DFT results

Within r2SCAN meta-GGA, BaGe$_{2}$IrPd in No. 119 is found to have a bulk modulus of 67 GPa.

TaZr in No. 129 was studied in r2SCAN meta-GGA, where its bulk modulus equals 123 GPa.

N$_{4}$NbScTi$_{2}$ in No. 10 was studied in r2SCAN meta-GGA, where its bulk modulus equals 282 GPa.

Within r2SCAN meta-GGA, AuMg$_{2}$N in No. 166 is found to have a bulk modulus of 94 GPa.

Al$_{4}$As$_{4}$GaP in No. 160 was studied in PET-MAD-S 1.6 (machine-learned potential), where its bulk modulus equals 70 GPa.

Within PET-OMAD-S (machine-learned potential), BCPt$_{6}$Sr$_{2}$ in No. 99 (superlattice with a 1 + 1 repeat) is found to have a bulk modulus of 164 GPa.

Within PBE0, half-Heusler CoSbZr is found to have a bulk modulus of 155 GPa. Measurements on CoSbZr (F-43m) find a bulk modulus of 135 GPa.

Within r2SCAN meta-GGA, S$_{2}$SnTa in No. 194 is found to have a bulk modulus of 80 GPa.

Within r2SCAN meta-GGA, TiO2 in C2 is found to have a bulk modulus of 35 GPa. When TiO2 (tetragonal) is measured, the bulk modulus is 206 GPa (polycrystal, 293 K).

C$_{13}$Ta$_{15}$ in No. 71 was studied in r2SCAN meta-GGA, where its bulk modulus equals 315 GPa.

Within r2SCAN meta-GGA, CdGaPS in No. 160 is found to have a bulk modulus of 72 GPa.

AuBr$_{6}$Cs$_{2}$Pd in No. 139 was studied in r2SCAN+rVV10, where its bulk modulus equals 31 GPa.